Simulation summary

Calculations on Ti4NiPd (P4/mmm) with mBEEF yield a ΔHf of -0.42 eV per atom. With r2SCAN+rVV10, we obtain for C13H13N3O2 (P21) a ΔHf of -0.19 eV per atom. Calculations on TiTaWGa (F-43m) with r²SCAN yield a ΔHf of -0.18 eV per atom. Calculations on CdZn5Se2Te4 (P3m1) with PET-MAD-S 1.6 (machine-learned potential) yield a ΔHf of -0.64 eV per atom. With r²SCAN, we obtain for YMnNiP2 (I-4m2) a ΔHf of -0.98 eV per atom. With r²SCAN, we obtain for Mn2RhN (R-3m) a ΔHf of -0.46 eV per atom. With LAK, we obtain for Sr21Zn41Si3P40 (P3) a ΔHf of -0.79 eV per atom. With r²SCAN, we obtain for Ti2RuAl (P4/mmm) a ΔHf of -0.55 eV per atom. With r²SCAN, we obtain for Hf2ZrB4 (Immm) a ΔHf of -0.91 eV per atom. With r2SCAN0, we obtain for Co2MnGe (Fm-3m) a ΔHf of -0.19 eV per atom. In the lab, it shows a formation enthalpy of -127 kJ/mol (at 298 K, by direct synthesis calorimetry). Calculations on In4AsSb3 (I-42m) with PET-OMat-S (machine-learned potential) yield a ΔHf of -0.14 eV per atom. Calculations on Hf4Rh4Sb3As (P-43m) with LAK yield a ΔHf of -0.98 eV per atom. Calculations on TiTaNbRh (F-43m) with PET-OMAD-S (machine-learned potential) yield a ΔHf of -0.33 eV per atom. Calculations on Sr6CdZr(BO3)6 (R-3) with r²SCAN yield a ΔHf of -2.99 eV per atom. Calculations on HfAl8C7 (R-3m) with HSE06 yield a ΔHf of -0.28 eV per atom. Calculations on PbCd2Se3 (Imm2) with N12 (remark: doubtful: it includes the strain energy of another functional's geometry) yield a ΔHf of -0.43 eV per atom. Calculations on Na4CsI5 (Immm) with HSE06 yield a ΔHf of -1.48 eV per atom. With r2SCAN+rVV10, we obtain for dolomite-type MgSn(BO3)2 a ΔHf of -2.57 eV per atom. Calculations on ZrPdCuIn (F-43m) with LAK yield a ΔHf of -0.46 eV per atom. With PBEsol, we obtain for Y2Co3Al (R-3m) a ΔHf of -0.30 eV per atom. Calculations on LuCo3 (R-3m) with PBE yield a ΔHf of -0.21 eV per atom. Calculations on In4AlAs4Sb (R3m) with mBEEF yield a ΔHf of -0.33 eV per atom. With HSE06+D3(BJ), we obtain for Ga4SnGe3Se4 (Cm) (remark: doubtful: it includes the strain energy of another functional's geometry) a ΔHf of -0.35 eV per atom. Calculations on ZrNiAl-type ErPdAl with r²SCAN yield a ΔHf of -0.93 eV per atom. Calculations on lead diselenide (PbSe2) (C2/m) with r2SCAN+rVV10 yield a ΔHf of -0.35 eV per atom. Calculations on NaCu3SSe (P3m1) with r²SCAN yield a ΔHf of -0.45 eV per atom. Calculations on Sr2AgGaN (P21/m) with r²SCAN yield a ΔHf of -0.52 eV per atom. With r²SCAN, we obtain for NaInMoF6 (P312) (remark: doubtful: the cell isn't fully relaxed) a ΔHf of -2.59 eV per atom. With LDA, we obtain for Sc5InN6 (P4/mmm) (remark: doubtful: it includes the strain energy of another functional's geometry) a ΔHf of -1.89 eV per atom. Calculations on Pb2LaCl2F5 (Cmcm) with r2SCAN+rVV10 yield a ΔHf of -3.02 eV per atom. Calculations on MgIr2Sn2 (P-3m1) with HSE06 yield a ΔHf of -0.41 eV per atom. With OFR2, we obtain for Ru3Ir (Pmm2) (remark: doubtful: it includes the strain energy of another functional's geometry) a ΔHf of -0.05 eV per atom.